Simulation summary

r²SCAN + SOC predicts that valence-band holes in MgHfWO6 [P42nm] has a Seebeck coefficient at 600 K and a carrier concentration of 1e+18 cm⁻³ of 676 μV/K, a Seebeck coefficient at 600 K and a carrier concentration of 1e+19 cm⁻³ of 478 μV/K, a Seebeck coefficient at 600 K and a carrier concentration of 1e+20 cm⁻³ of 282 μV/K and a Seebeck coefficient at 600 K and a carrier concentration of 1e+21 cm⁻³ of 110 μV/K.

r²SCAN with HSE06 band edges gives aluminum-site chromium (Cr_Al) in Sr5CaAl2O8F2 [Fmm2] a (0/-) acceptor level above the valence band of 4.42 eV, a (0/-) acceptor level below the conduction band of 1.58 eV, a (-/2-) double acceptor level above the valence band of 5.13 eV and a (-/2-) double acceptor level below the conduction band of 0.87 eV.

PBEsol gives zirconium-site yttrium (Y_Zr) (14-fold site) in Zr3Pt5 [P4/mmm] (site fraction 1/12) (remark: doubtful) a substitution energy E_sub of 0.22 eV.

PBEsol predicts that the (110) facet of ZrNbRu2 [Fm-3m] (film thickness 6.7 Å) (remark: doubtful) has a DOS within ~0.2 eV of EF of 0.772 states/eV per atom.

r²SCAN+rVV10 with HSE06 band edges predicts that tungsten-site antimony (Sb_W) in 2H-tungsten diselenide [P63/mmc] (in the growth regime where the defect forms most readily) has an E_f(q = +1, EF = E_VBM) of 3.56 eV, an E_f(q = 0, EF = E_VBM) of 3.49 eV, an E_f(q = -1, EF = E_VBM) of 4.01 eV, an E_f(q = -2, EF = E_VBM) of 5.39 eV and an E_f(q = -3, EF = E_VBM) of 7.11 eV.

Experiment gives unstrained SnBr2 (Pnma) a band gap of 3.4 eV (powder, 300 K, diffuse reflectance). HSE06 predicts that SnBr2 [C2/m] (+0.75% uniaxial strain along [100]) has a computed min. direct gap of 2.734 eV.

r²SCAN+U+rVV10 predicts that In2Cr2F7 [Cmmm] (remark: has imaginary modes; without LO-TO splitting) has a highest optical phonon frequency at Γ of 391 1/cm.

r²SCAN gives PdPtGe2 [Pmc21] a Pd-site Vzz of 3.09 ×10²¹ V/m², an asymmetry parameter of the electric field gradient at Pd of 0.54, a magnitude of e²qQ/h at the Pd site of 49.4 MHz and a highest NQR transition frequency for Pd of 14.1 MHz.

PBEsol gives Sc6Cu2Ga3Sn [I4mm] an E_form of -0.52 eV per atom.

r²SCAN+rVV10 predicts that Ba6Bi3As [P21/c] has a Ba 5p PDOS per atom integrated over occupied states of 6.0, a band center ε_5p − E_VBM of occupied Ba states of -13.40 eV, a Bi 6s PDOS per atom integrated over occupied states of 1.8, a band center ε_6s − E_VBM of occupied Bi states of -9.19 eV, a Bi 6p PDOS per atom integrated over occupied states of 4.9 and a band center ε_6p − E_VBM of occupied Bi states of -0.65 eV.

PBEsol gives Ta3Mo5 [Imm2] (at 8 GPa) an atomic volume of 15.6 Å3/atom.

the study of a defect in DD-RSH-CAM (with r²SCAN+rVV10's lattice and size correction) gives cadmium-site germanium (Ge_Cd) in Ag2CdSnTe3S [Cm] a depth of the defect donor level below the conduction band edge (DD-RSH-CAM functional) of 0.68 eV and a depth of the deepest CTL from the closest band edge (DD-RSH-CAM functional) of 0.24 eV.

HSE06 gives CaCe2PuN4 [Imma] a computed Eg (one spin channel) of 1.58 eV.

HSE06 gives Sr17Cu18ZnP18 [C2] a computed E_gap of 0.41 eV.

r²SCAN+rVV10 predicts that LiAsF6·3H2O [P63mc] has an rms displacement of O along c at 298 K of 0.148 Å, a 298 K rms displacement ⟨u_⊥c²⟩^(1/2) of oxygen atoms of 0.153 Å, an rms displacement of F along c at 298 K of 0.233 Å and a 298 K rms displacement ⟨u_⊥c²⟩^(1/2) of fluorine atoms of 0.165 Å.

r²SCAN predicts that ZrAuAg4 [P6/mmm] has a lowest q = 0 optical phonon frequency ν_opt (minus sign if imaginary) of -34.33 1/cm.

r²SCAN gives KMgCoH6 [P312] a K-site Vzz of -2.50 ×10²¹ V/m², an asymmetry parameter of the electric field gradient at K of 0.00, a magnitude of e²qQ/h at the K site of 3.64 MHz, a highest NQR transition frequency for K of 1.82 MHz, a Mg-site Vzz of 3.03 ×10²¹ V/m² and an asymmetry parameter of the electric field gradient at Mg of 0.00.

r²SCAN gives TaCrAl [Amm2] a largest on-site spin moment (sphere-integrated) of 2.46 Bohr magnetons.

PET-OMat-S (machine-learned potential) predicts that Ag2HgSiS2Te2 [Aem2] (remark: without LO-TO splitting) has a highest optical phonon frequency at Γ of 514 1/cm.

r²SCAN gives La2Pd3Zn6 [P-62m] a single-crystal elastic constant C11 of 114 GPa, a single-crystal elastic constant C12 of 69.5 GPa, a single-crystal elastic constant C13 of 67.7 GPa, a single-crystal elastic constant C33 of 103 GPa and a single-crystal elastic constant C44 of 19.3 GPa.

phonons at Γ and the response to a field (r²SCAN) predicts that La3Cu3Bi4 [I-43d] has a DC dielectric constant specified in the AMSET settings of 31.3 and a ħω_po of 14 meV.

r²SCAN+rVV10 predicts that K4Pu3TiSe8 [R-3m] has a convex hull distance ΔE_hull of 26 meV atom⁻¹, a cohesive energy of 4.30 eV per atom, a calculated density of 5.70 g/cc and a formation energy per atom including spin-orbit coupling of -1.695 eV per atom.

PBEsol gives In3GaB2P6 [P3m1] a lowest q = 0 optical phonon frequency ν_opt (minus sign if imaginary) of 36.76 1/cm.

r²SCAN predicts that La4AuGa12 [Im-3m] has a bare conduction-electron plasma energy Ep of 3.92 eV, a lowest-energy plasmon of 13.42 eV, a plasmonic FOM (−Re ε/Im ε) at 633 nm of 0.47, a solar energy absorption of an opaque layer of 31 %, a daylight transmission at 10 nm thickness of 16 % and a mean imaginary part of the interband dielectric function from 800 to 2500 nm of 59.